DFT results

Compound & Space group & Method & Remark & Result & lab value \\
\hline
ordered Ga0.5Al1.5O3 & R-3, #148 & r2SCAN & - & equilibrium volume at 300 K 8.88 Å³ per atom; theoretical density at a temperature of 300 K 4.61 g/cm³; bulk modulus without zero-point or thermal effects 251 GPa; B(0 K) 243 GPa; B(300 K) 241 GPa; isobaric heat capacity at 300 K 84.0 J/(mol K) & - \\
amorphous Ta94Ga6 oxide & - & r2SCAN+rVV10 & a learned potential made the glass & vibrational entropy S_vib at 300 K 2.48 k_B per atom; ZPE 71.4 meV per atom & - \\
Zr3Co2Si4 & C2/m, #12 & r2SCAN & - & energy above hull (E_hull) 40 meV per atom; cohesive energy Ec 5.83 eV/atom; DOS at the Fermi level 0.30 per eV per atom; bare Sommerfeld coefficient 6.39 mJ/(mol K²); theoretical density 6.06 g/cm³ & - \\
Hf3SnO8 & P1, #1 & PBEsol, quasi-harmonic to first order, at constant pressure, with the electrons' part, if any & - & Cp at 300 K (PBEsol) 230 J/(mol K) & - \\
Na3MoBr8 & C222, #21 & r2SCAN+U+rVV10 & - & energy above hull (E_hull) 128 meV per atom; DOS at the Fermi level 0.18 per eV per atom; bare Sommerfeld coefficient 5.0 mJ/(mol K²); theoretical density 3.73 g/cm³ & - \\
Hf3Zn5 & Cmcm & r2SCAN & - & energy above hull (E_hull) 37 meV per atom; cohesive energy Ec 3.55 eV/atom; DOS at the Fermi level 0.51 per eV per atom; bare Sommerfeld coefficient 9.60 mJ/(mol K²); theoretical density 10.64 g/cm³; formation energy E_f calculated with spin–orbit coupling (SOC) -0.239 eV/atom & - \\
Sr2CaInN & P4/mmm & r2SCAN+rVV10 & - & energy above hull (E_hull) 61 meV per atom; cohesive energy Ec 3.40 eV/atom; DOS at the Fermi level 0.46 per eV per atom; bare Sommerfeld coefficient 5.45 mJ/(mol K²); theoretical density 4.19 g/cm³ & - \\
ZrSiTe & P4/nmm, #129 & r2SCAN+rVV10 & - & equilibrium volume at 300 K 22.62 Å³ per atom; theoretical density at a temperature of 300 K 6.04 g/cm³; bulk modulus without zero-point or thermal effects 37 GPa; B(0 K) 35 GPa; B(300 K) 33 GPa; isobaric heat capacity at 300 K 70.2 J/(mol K) & volume = 21.58 Å³/atom (diffraction), density = 6.309 g/cm³ (tetragonal, X-ray density from lattice parameters), bulk modulus = 40.9 GPa (single crystal, high-pressure single-crystal X-ray diffraction) \\